Calculated properties

- ScNa₃Br₆ (space group P3̄1c): r2SCAN+rVV10 vibrational entropy at 50 K 78 J/(mol K), vibrational entropy at 100 K 184 J/(mol K), vibrational entropy at 200 K 332 J/(mol K), vibrational entropy at 298 K 426 J/(mol K), vibrational entropy at 600 K 597 J/(mol K), vibrational entropy at 1000 K 724 J/(mol K)
- V₂Fe₂O₇ (space group C2/m): r2SCAN+U vibrational entropy at 50 K 20 J/(mol K), vibrational entropy at 100 K 65 J/(mol K), vibrational entropy at 200 K 156 J/(mol K), vibrational entropy at 298 K 232 J/(mol K), vibrational entropy at 600 K 395 J/(mol K), vibrational entropy at 1000 K 527 J/(mol K)
- Cu₂Pd₅Sb (space group I4/mmm): PBEsol+DMFT electronic specific heat coefficient Cel/T 8.568 mJ/(mol K²)
- Ni5AuPd2 (space group Cmmm): PBEsol+DMFT electronic specific heat coefficient Cel/T 227.04 mJ/(mol K²)
- D024 Pd₃Hf (space group P6₃/mmc): DFT (r2SCAN) vibrational entropy at 50 K 14.0 J/(mol K), vibrational entropy at 100 K 51.2 J/(mol K), vibrational entropy at 200 K 108.8 J/(mol K), vibrational entropy at 298 K 146.4 J/(mol K), vibrational entropy at 600 K 214.8 J/(mol K), vibrational entropy at 1000 K 265.2 J/(mol K)
- Mo–Nb–Ti metallic glass (59 at.% Mo, 25 at.% Nb and 16 at.% Ti): DFT (r2SCAN) (remark: a learned potential made the glass; some cells are partly ordered) DOS at the Fermi level 0.92 per eV per atom, unrenormalized Sommerfeld coefficient γ 2.6 ×10⁻⁴ k_B/K per atom
- ordered Mg₀.₂₅Zn₁.₇₅Rh (space group P1̄): DFT (r2SCAN) energy above hull (E_hull) 104 meV atom⁻¹, cohesion energy 3.15 eV/atom, DOS at the Fermi level 0.31 per eV per atom, γ_band 2.16 mJ/(mol K²), density ρ 8.85 g/cm³
- Sn₂CoCu₄Ag (space group Pmm2), -1% biaxial strain parallel to (010): PBEsol+DMFT electronic specific heat coefficient Cel/T 24.640 mJ/(mol K²)
- 3R-niobium disulfide (NbS2), under +3% shear between [112̄0] and [0001]: PBEsol+DMFT electronic specific heat coefficient Cel/T 7.482 mJ/(mol K²); vs experiment: unstrained NbS2 (2H, P63/mmc): Sommerfeld coefficient = 18 mJ/(mol K²) (approximate value)
- ZrScAgSe₄ (space group Imma): r2SCAN+rVV10 heat capacity at constant volume (50 K) 63.7 J/(mol K), heat capacity at constant volume (100 K) 121.1 J/(mol K), heat capacity at constant volume (200 K) 157.5 J/(mol K), heat capacity at constant volume (298 K) 166.6 J/(mol K), heat capacity at constant volume (600 K) 172.2 J/(mol K), heat capacity at constant volume (1000 K) 173.6 J/(mol K)
- rock-salt ScS (space group Fm-3m): PBEsol with the coupling to phonons γ 4.05 mJ/(mol K²); vs experiment: Sommerfeld coefficient = 5.16 mJ/(mol K²) (below 9 K, from the specific heat, on a polycrystal)
- AuTa₂C (space group P6₃/mmc): DFT (r2SCAN) energy above hull (E_hull) 33 meV atom⁻¹, cohesion energy 7.23 eV/atom, DOS at the Fermi level 0.48 per eV per atom, γ_band 4.48 mJ/(mol K²), density ρ 16.1 g/cm³, formation enthalpy with spin-orbit coupling -0.508 eV/atom